Simulation summary

According to r2SCAN meta-GGA, L21 HfPd2Sn has a lowest optical-branch frequency at the BZ center (negative for an imaginary mode) of 89.40 cm⁻¹.
At the CHGNet 0.3.0 (machine-learned potential) level, Hg4Se3Te in R3m (+1% (0001) biaxial strain) shows an energy difference ΔE with respect to the unstrained lattice of 0.126 meV atom⁻¹ and a mean in-plane stress (negative in compression) of 0.108 GPa.
At the r2SCAN meta-GGA level, LaRh4Zn8 in I4/mmm shows a density of states at the Fermi level of 0.37 per eV per atom.
According to r2SCAN+U, NaCrPuO6 in C2/c has an O 2p orbital occupancy per atom of 4.5 and a centroid of the occupied O 2p PDOS (E_VBM = 0) of -3.23 eV.
At the r2SCAN meta-GGA level, CuMgAuO2 in P21/c shows a magnetic moment of 0.0 μ_B/atom.
At the r2SCAN+U level, LiVO3 in R-3 shows a calculated smallest valence-to-conduction band separation at the same k-point of 3.02 eV. In experiments on LiVO3 (C2/c), the band gap is 3.1 eV (powder, 295 K, diffuse reflectance).
At the r2SCAN meta-GGA level, TaNbInC in P-3m1 shows a compression modulus of 176 GPa.
At the r2SCAN+U level, WSi2O6 in C2/c shows a nearest-neighbour bond length d(Si–O) of 1.60 Å and a nearest-neighbour bond length d(W–O) of 1.97 Å.